Simulation summary

Crystal; Space group; System; experimental value; Theory; Atomic volume [Å³/atom]
trigonal CrO₆ReSr; P312; -; -; r2SCAN; 13.5
hexagonal CCdFKO₃; P6̄m2; 3 GPa; CCdFKO3 (P-6m2) at ambient pressure: volume 14.44 Å³/atom (293 K, diffraction); r2SCAN; 13.5
rhombohedral Bi₂Eu₃; R3̄c; -; -; PBEsol; 41.0
tetragonal Pd₂TiZr₃; P4mm; -; -; PET-OMat-S (machine-learned potential); 19.2
monoclinic CrTe₄V; P2/m; -; -; r²SCAN+rVV10; 26.2
orthorhombic CuMg₄Pd₃; Fmmm; -; -; r2SCAN; 15.6
tetragonal La₂O₅Te₂Zr₂; I4/mmm; -; -; r²SCAN+D3(BJ)-ATM; 20.6
rhombohedral silver aluminum sulfide (AgAlS₂); R3̄m; under uniaxial strain of -3.6% in the [11̄00] direction; unstrained AgAlS2 (P3m1): volume 18.14 Å³/atom (diffraction); MACE-MPA-0 (machine-learned potential); 19.7